Simulation summary

La₃AsO₆ (Cmc2₁, orthorhombic) / r2SCAN shifted to the HSE06 gap / refractive index in the long-wavelength limit 1.98 / electronic contribution to the dielectric constant 3.91 / n at 589 nm 2.02 / Δn(λ → ∞) 0.054 / birefringence Δn at 589 nm 0.058 / Vd 32
SrMnZrN3 (P21/m) / r2SCAN shifted to the HSE06 gap / refractive index in the long-wavelength limit 2.77 / electronic contribution to the dielectric constant 7.65 / n at 589 nm 3.63 / Δn(λ → ∞) 0.639 / birefringence Δn at 589 nm 1.687 / E_onset (direct absorption, α = 1/μm) 1.99 eV
defect stannite ZnIn₂Se₄ / r2SCAN+rVV10 shifted to the HSE06 gap / refractive index in the long-wavelength limit 2.60 / electronic contribution to the dielectric constant 6.75 / n at 589 nm 2.91 / Δn(λ → ∞) 0.045 / birefringence Δn at 589 nm 0.142 / E_onset (direct absorption, α = 1/μm) 1.85 eV; vs expt.: ZnIn2Se4 (I-4): electronic permittivity = 6.84 (film, nanostructure, transmittance and reflectance)
TlCdVF₆ (Imma, orthorhombic) / r2SCAN+U shifted to the HSE06 gap / refractive index in the long-wavelength limit 1.63 / electronic contribution to the dielectric constant 2.67 / n at 589 nm 1.65 / Δn(λ → ∞) 0.042 / birefringence Δn at 589 nm 0.045 / Vd 46
C₁₂H₁₅ClN₂OS (P-1, triclinic) / r2SCAN+rVV10 shifted to the HSE06 gap / refractive index in the long-wavelength limit 1.72 / electronic contribution to the dielectric constant 2.97 / n at 589 nm 1.76 / Δn(λ → ∞) 0.170 / birefringence Δn at 589 nm 0.187 / Vd 30
Tl₂(SH)Br (P2₁/m, monoclinic) / r2SCAN+rVV10 shifted to the HSE06 gap / refractive index in the long-wavelength limit 2.48 / electronic contribution to the dielectric constant 6.16 / n at 589 nm 2.73 / Δn(λ → ∞) 0.170 / birefringence Δn at 589 nm 0.293 / E_onset (direct absorption, α = 1/μm) 2.42 eV
CrSnSe₂ (P1, triclinic) / r2SCAN shifted to the HSE06 gap / refractive index in the long-wavelength limit 3.29 / electronic contribution to the dielectric constant 10.8 / n at 589 nm 4.03 / Δn(λ → ∞) 0.124 / birefringence Δn at 589 nm 0.148 / E_onset (direct absorption, α = 1/μm) 1.46 eV
NaBa3Gd3Si6O20 (Ama2) / r2SCAN shifted to the HSE06 gap / refractive index in the long-wavelength limit 1.68 / electronic contribution to the dielectric constant 2.83 / n at 589 nm 1.70 / Δn(λ → ∞) 0.010 / birefringence Δn at 589 nm 0.010 / Vd 64
LaMnInSe₃ (Pnma, orthorhombic) / r2SCAN+rVV10 shifted to the HSE06 gap / refractive index in the long-wavelength limit 2.92 / electronic contribution to the dielectric constant 8.54 / n at 589 nm 3.55 / Δn(λ → ∞) 0.056 / birefringence Δn at 589 nm 0.262 / E_onset (direct absorption, α = 1/μm) 2.10 eV
chalcopyrite ZnGeSb₂ / r2SCAN+rVV10 shifted to the HSE06 gap / refractive index in the long-wavelength limit 4.01 / electronic contribution to the dielectric constant 16.1 / n at 589 nm 4.00 / Δn(λ → ∞) 0.046 / birefringence Δn at 589 nm 0.607 / E_onset (direct absorption, α = 1/μm) 0.72 eV
K₂TlAlO₄ (I-4, tetragonal) / r2SCAN shifted to the HSE06 gap / refractive index in the long-wavelength limit 1.80 / electronic contribution to the dielectric constant 3.25 / n at 589 nm 1.86 / Δn(λ → ∞) 0.058 / birefringence Δn at 589 nm 0.058 / Vd 17
PdO₂ (R-3m, rhombohedral) / r2SCAN+rVV10 shifted to the HSE06 gap / refractive index in the long-wavelength limit 2.69 / electronic contribution to the dielectric constant 7.22 / n at 589 nm 2.91 / Δn(λ → ∞) 0.649 / birefringence Δn at 589 nm 0.754 / Vd 9.3
SrCaFeNbO₆ (F-43m, cubic) / r2SCAN+U shifted to the HSE06 gap / refractive index in the long-wavelength limit 2.15 / electronic contribution to the dielectric constant 4.61 / n at 589 nm 2.22 / Vd 20 / E_onset (direct absorption, α = 1/μm) 3.64 eV / theoretical offset of the absorption onset above the band gap 0.12 eV
Np₃PN₆ (Cmc2₁, orthorhombic) / r2SCAN shifted to the HSE06 gap / refractive index in the long-wavelength limit 3.32 / electronic contribution to the dielectric constant 11.0 / n at 589 nm 2.99 / Δn(λ → ∞) 0.489 / birefringence Δn at 589 nm 0.622 / E_onset (direct absorption, α = 1/μm) 1.49 eV
Sr5CaTe6 (C2/m) / r2SCAN+rVV10 shifted to the HSE06 gap / refractive index in the long-wavelength limit 2.34 / electronic contribution to the dielectric constant 5.49 / n at 589 nm 2.51 / Δn(λ → ∞) 0.000 / birefringence Δn at 589 nm 0.000 / E_onset (direct absorption, α = 1/μm) 3.23 eV
CsYMnCl₆ (P312, trigonal) / r2SCAN+U+rVV10 shifted to the HSE06 gap / refractive index in the long-wavelength limit 1.64 / electronic contribution to the dielectric constant 2.70 / n at 589 nm 1.66 / Δn(λ → ∞) 0.006 / birefringence Δn at 589 nm 0.007 / Vd 42
CuPtGaO4 (Imma) / r2SCAN shifted to the HSE06 gap / refractive index in the long-wavelength limit 2.78 / electronic contribution to the dielectric constant 7.74 / n at 589 nm 3.91 / Δn(λ → ∞) 0.160 / birefringence Δn at 589 nm 0.480 / E_onset (direct absorption, α = 1/μm) 1.80 eV
BaSr₂CdO₄ (Cmcm, orthorhombic) / r2SCAN shifted to the HSE06 gap / refractive index in the long-wavelength limit 1.92 / electronic contribution to the dielectric constant 3.67 / n at 589 nm 1.96 / Δn(λ → ∞) 0.037 / birefringence Δn at 589 nm 0.037 / Vd 25
ordered Cs₀.₅Rb₀.₅InI₄ (R-3, rhombohedral) / r2SCAN+rVV10 shifted to the HSE06 gap / refractive index in the long-wavelength limit 1.93 / electronic contribution to the dielectric constant 3.73 / n at 589 nm 2.01 / Δn(λ → ∞) 0.028 / birefringence Δn at 589 nm 0.040 / Vd 15
Cs₂ZnF₄ (I4/mmm, tetragonal) / r2SCAN shifted to the HSE06 gap / refractive index in the long-wavelength limit 1.55 / electronic contribution to the dielectric constant 2.40 / n at 589 nm 1.56 / Δn(λ → ∞) 0.002 / birefringence Δn at 589 nm 0.002 / Vd 81
NaCaBiBr₆ (P-31c, trigonal) / r2SCAN shifted to the HSE06 gap+SOC / refractive index in the long-wavelength limit 2.03 / electronic contribution to the dielectric constant 4.12 / n at 589 nm 2.15 / Δn(λ → ∞) 0.029 / birefringence Δn at 589 nm 0.034 / Vd 10
YBiOSe₂ (P4/nmm, tetragonal) / r2SCAN+rVV10 shifted to the HSE06 gap / refractive index in the long-wavelength limit 3.80 / electronic contribution to the dielectric constant 14.4 / n at 589 nm 4.23 / Δn(λ → ∞) 1.231 / birefringence Δn at 589 nm 1.389 / E_onset (direct absorption, α = 1/μm) 1.04 eV
Tl₂BaP₄O₁₂ (I-4, tetragonal) / r2SCAN shifted to the HSE06 gap / refractive index in the long-wavelength limit 1.70 / electronic contribution to the dielectric constant 2.88 / n at 589 nm 1.72 / Δn(λ → ∞) 0.030 / birefringence Δn at 589 nm 0.034 / Vd 44
alpha-Zr₂O(PO₄)₂ / r2SCAN shifted to the HSE06 gap / refractive index in the long-wavelength limit 1.76 / electronic contribution to the dielectric constant 3.09 / n at 589 nm 1.78 / Δn(λ → ∞) 0.014 / birefringence Δn at 589 nm 0.016 / Vd 47
LiBC₂O₄F₂ (Cmcm, orthorhombic) / r2SCAN shifted to the HSE06 gap / refractive index in the long-wavelength limit 1.50 / electronic contribution to the dielectric constant 2.24 / n at 589 nm 1.51 / Δn(λ → ∞) 0.271 / birefringence Δn at 589 nm 0.289 / Vd 59
CsNaF₃ (C2/m, monoclinic) / r2SCAN shifted to the HSE06 gap / refractive index in the long-wavelength limit 1.61 / electronic contribution to the dielectric constant 2.61 / n at 589 nm 1.73 / Δn(λ → ∞) 0.569 / birefringence Δn at 589 nm 0.821 / E_onset (direct absorption, α = 1/μm) 2.64 eV
half-Heusler ScAuPb / r2SCAN shifted to the HSE06 gap / refractive index in the long-wavelength limit 4.92 / electronic contribution to the dielectric constant 24.2 / n at 589 nm 5.11 / E_onset (direct absorption, α = 1/μm) 0.59 eV / theoretical offset of the absorption onset above the band gap 0.39 eV / E_onset (direct absorption, α = 10/μm) 1.11 eV
K₃PuO₄(OH)₂·2H₂O (P2₁/c, monoclinic) / r2SCAN shifted to the HSE06 gap / refractive index in the long-wavelength limit 1.72 / electronic contribution to the dielectric constant 2.96 / n at 589 nm 1.75 / Δn(λ → ∞) 0.173 / birefringence Δn at 589 nm 0.193 / Vd 27
Tl₆TeO₆ (R-3, rhombohedral) / r2SCAN shifted to the HSE06 gap / refractive index in the long-wavelength limit 2.57 / electronic contribution to the dielectric constant 6.60 / n at 589 nm 2.84 / Δn(λ → ∞) 0.045 / birefringence Δn at 589 nm 0.080 / E_onset (direct absorption, α = 1/μm) 2.66 eV
C₄H₁₂N₆ (P2₁/c, monoclinic) / r2SCAN+rVV10 shifted to the HSE06 gap / refractive index in the long-wavelength limit 1.66 / electronic contribution to the dielectric constant 2.76 / n at 589 nm 1.68 / Δn(λ → ∞) 0.022 / birefringence Δn at 589 nm 0.023 / Vd 58
K3CeNp2S6 (C2/m) / r2SCAN+rVV10 shifted to the HSE06 gap / refractive index in the long-wavelength limit 2.29 / electronic contribution to the dielectric constant 5.26 / n at 589 nm 2.74 / Δn(λ → ∞) 0.339 / birefringence Δn at 589 nm 0.845 / E_onset (direct absorption, α = 1/μm) 2.13 eV
ordered K₁.₅Na₀.₅TlBr₃ (C2/m, monoclinic) / r2SCAN+rVV10 shifted to the HSE06 gap / refractive index in the long-wavelength limit 1.82 / electronic contribution to the dielectric constant 3.31 / n at 589 nm 1.87 / Δn(λ → ∞) 0.014 / birefringence Δn at 589 nm 0.016 / Vd 23